Tl3CdCs [I-4m2] | r²SCAN | density 8.06 g/cm3 | decomposition energy ΔE_d (compound minus competing phases) 52 meV/atom | cohesive energy of the solid 1.68 eV atom⁻¹ | density of states at the Fermi energy 0.58 per eV per atom
Co2Sc7Te2 [Imm2], spin polarization neglected | r²SCAN | E_f -0.6 eV atom⁻¹
Fe2CuLiS4 [Pmn21] | r²SCAN | largest atom-resolved magnetic moment 3.40 μB | net magnetization 0.00 T | energetic preference for ferromagnetism over the lowest-lying alternative ordering -469 meV per magnetic atom
LaCuCdAs2 [P3m1] | r²SCAN | density 6.63 g/cm3 | decomposition energy ΔE_d (compound minus competing phases) 23 meV/atom | cohesive energy of the solid 3.73 eV atom⁻¹
SnGeS4 [P2/m], isolated sheet, 2 layers thick | PBE+D3(BJ) | cleavage energy 0.3 J/m^2
O3-ScNaO2 [R-3m], under 8 GPa | PBEsol | relative volume variation -6.222 %
ilmenite-type VMnO3 [P-1], start: r²SCAN | spin-polarised G0W0 from r2SCAN (with PBEsol+U's spin-orbit coupling added) | CBM spin splitting (G0W0+SOC, r²SCAN starting point) 0.00 eV | position of the lowest empty d state relative to the CBM from r²SCAN-based G₀W₀ with spin-orbit coupling 0.00 eV
Zr2Y [P6/mmm] | r²SCAN | net magnetization 0.0 Bohr magnetons per atom
AlGaScN3 [P3m1] | PBEsol | Debye characteristic temperature from elastic data 813.8 K
PtLaGe [I41md] | r²SCAN | density 9.76 g/cm3 | decomposition energy ΔE_d (compound minus competing phases) -69 meV/atom | cohesive energy of the solid 5.70 eV atom⁻¹ | density of states at the Fermi energy 0.57 per eV per atom
CoF3 [C2/c] | r2SCAN+U | largest altermagnetic band splitting 0.26 eV | average altermagnetic spin splitting 0.056 eV | energy of the lowest non-altermagnetic order relative to the lowest altermagnetic order 29.3 meV per magnetic atom
InScN2 [P3m1], +3.6% biaxial strain parallel to (0001) | MACE-MPA-0 (machine-learned potential) | elastic strain energy 21.83 meV/atom | mean in-plane stress (negative in compression) -6.398 GPa
SnPb [F222] | PBEsol | E_f 0.1 eV atom⁻¹
InScY2N4 [R-3m] | LDA | electron effective mass m* 0.39 m_e
Be2RuHf [Cmcm] | r²SCAN | net magnetization 0.0 Bohr magnetons per atom
TiN, uniaxial [110] strain of -1.2% | PBEsol (remark: without LO-TO splitting) | highest phonon wavenumber at q = 0 (without LO–TO splitting) 551 cm-1
InRbSe2 [I4/mcm] | r2SCAN+rVV10 | volume per atom 30 Å³/atom; vs experiment: InRbSe2 (C2/c): volume 32.77 Å³/atom (diffraction)
CuSe3Br [Pmna] | PBE | density 4.51 g/cm3 | decomposition energy ΔE_d (compound minus competing phases) 25 meV/atom | cohesive energy of the solid 2.70 eV atom⁻¹
W2Ta [Fmmm], neutral W on the Ta site (WTa), -1.2% biaxial strain in the (001) plane (cubic {110}), 36-atom supercell, Ta-rich conditions | PBE | E_form 0.0 eV
Os2SrO7 [Cmcm] | r²SCAN | E_f -1.4 eV atom⁻¹
rock salt ScAs, +2% biaxial strain parallel to (001) | r²SCAN | phonon-limited basal-plane resistivity at 300 K 22.48 μΩ·cm | 300 K lattice-scattering resistivity along c 19.14 μΩ·cm | λ_e-ph 0.104 | electronic mean free path ℓ at 300 K 28.35 nm; vs experiment: unstrained ScAs (Fm-3m): resistivity 219 μΩ cm (powder, 300 K, four-lead)
Co3TiSi2 [P6/mmm] | r²SCAN | volume per atom 12 Å³/atom
TiMoC [P3m1] | WC (remark: doubtful: it includes the strain energy of another functional's geometry) | E_f -0.5 eV atom⁻¹
W2BiRbO8 [C2/c] | r²SCAN | high-frequency dielectric constant ε_∞ (r2SCAN) 4.92